Simulation summary

I4 Li2 Sr1 [C2/m, no. 12] by MS2 (remark: doubtful: it includes the strain energy of another functional's geometry) => formation energy -1.62 eV per atom
A15 Mo3Si [Pm-3n] by vdW-DF-cx => formation energy -0.34 eV per atom; vs measured: formation enthalpy -0.3244 eV/atom (298 K, combustion calorimetry)
Co1 Mn1 Ni2 [P4/mmm, no. 123] by r2SCAN => formation energy -0.13 eV per atom
Cu1 Lu2 O4 [I4/mmm, no. 139] by HSE06 => formation energy -2.68 eV per atom
Ge5OSe4 [P21/m] by r²SCAN+rVV10 => formation energy -0.38 eV per atom
Pb3SnS2Se2 [Cmmm] by optPBE-vdW => formation energy -0.61 eV per atom
In1 P3 S3 Tl4 [Pmm2, no. 25] by PET-OMat-S (machine-learned potential) => formation energy 0.01 eV per atom
Bi2 O6 S1 [C2/c, no. 15] by HSE06 => formation energy -1.34 eV per atom
Tl2MnF8 [P-1] by r²SCAN+U => formation energy -2.22 eV per atom
B4 Ba2 Co1 Ir2 Rh1 [C222, no. 21] by HSE06 => formation energy -0.49 eV per atom
Ca2 Ir1 O6 Sc1 [C2/m, no. 12] by r2SCAN => formation energy -2.62 eV per atom
CuNiRu2O6 [R3] by r²SCAN+U => formation energy -1.08 eV per atom
Cd1 Cl3 H4 N1 [Pnma, no. 62] by r²SCAN+rVV10 => formation energy -0.95 eV per atom
Co1 Li3 Mn1 O5 [C2/m, no. 12] by r²SCAN+U => formation energy -1.98 eV per atom
Al2 As6 B1 Ga1 In2 [Cm, no. 8] by PBEsol => formation energy -0.15 eV per atom
La2 Mg1 O12 Sr2 Zr3 [P1, no. 1] by r2SCAN => formation energy -3.59 eV per atom